Calculated properties

[HSE06 + spin-orbit coupling] Ba3Sc2WO9 (P-3m1), holes: peak relaxation-time-normalized power factor at room temperature = 26 ×10¹⁰ W/(m K² s), peak relaxation-time-normalized power factor at 600 K = 46 ×10¹⁰ W/(m K² s), peak relaxation-time-normalized power factor at 900 K = 55 ×10¹⁰ W/(m K² s)
[r2SCAN with HSE06 band edges] Mg6SnO8 (Fm-3m), Mg vacancy (V_Mg) (remark: The perfect crystal gains by a distortion that a defect or a carrier set off in another calculation, so it is probably unstable at 0 K, and these numbers are for the undistorted form): ZPL position for electron capture by a center of charge -1 = 3.56 eV, E_rel (e⁻ capture at q = -1) = 1.27 eV, mean phonon energy ħω for electron capture at q = -1 = 61 meV, lower bound on the Huang–Rhys factor S for electron capture in charge state -1 = 20.9, classical barrier for nonradiative electron capture in the -1 charge state = 1.04 eV, photoluminescence peak energy for radiative recombination of a conduction-band electron with the defect in charge state -1 = 2.29 eV
[r2SCAN+rVV10] C12H19Ga (P-1): elastic constant C45 = -0.5 GPa, elastic constant C46 = 0.4 GPa, elastic constant C56 = -1.3 GPa
[DFT-r2SCAN] Sr2Zn2Sb3 (C2/m), Zn 2p core level, reference: zinc, in space group 194: E_B referred to the valence-band maximum (VBM) = 1022.20 eV, XPS binding energy shift = 0.40 eV, initial-state shift = -0.14 eV, final-state contribution to the CLS = 0.54 eV
[DFT-r2SCAN] Rh4Ir5 (Immm): formation energy per atom = -0.02 eV per atom
[DFT (LDA)] antifluorite Mg2Si, ε_biax = +2% in the (001) plane: volume = 21.1 Å³/atom [experiment: unstrained Mg2Si (Fm-3m): volume 21.22 Å³/atom (diffraction)]
[r2SCAN+rVV10] Fm-3m VN(100) on Pm-3m PrCd(100): work of separation W_sep = 2.14 J m-2, minimum distance across the interface d_min = 2.45 Å, ΔΦ (film relative to the substrate) = 0.87 eV
[DFT-r2SCAN] Y8PdCu2 (C2/m): elastic constant C11 = 72.8 GPa, elastic constant C12 = 36.6 GPa, elastic constant C13 = 45.9 GPa, elastic constant C22 = 85.4 GPa, elastic constant C23 = 38.1 GPa, elastic constant C33 = 81.1 GPa
[r2SCAN+rVV10] PbIn2F4 (I4/mmm): m* of holes parallel to the (001) plane = 2.7 m₀, m*_h,∥c = 0.84 m₀
[DFT-r2SCAN] K4RhIr3S8 (R-3m): energy above the convex hull = 0.0 meV per atom, cohesive energy = 4.26 eV per atom, ρ_calc = 5.68 g/cm3, formation energy per atom including spin-orbit coupling = -0.895 eV per atom, atomisation energy per atom including spin-orbit effects = 4.10 eV per atom
[r2SCAN+rVV10] monolayer antimonene supported on dicalcium nitride (remark: the sheet didn't stay whole): unrelaxed work of separation W_sep = 1.75 J m-2, interfacial spacing = 2.83 Å, contact work function = 3.57 eV, vacuum level with the sheet relative to that without it = 0.153 eV
[DFT-r2SCAN] Ba6PtIn2O (Fm-3m): average Bader charge of Ba = 1.14 e, average Bader charge of Pt = -1.56 e, average Bader charge of In = -1.88 e, average Bader charge of O = -1.49 e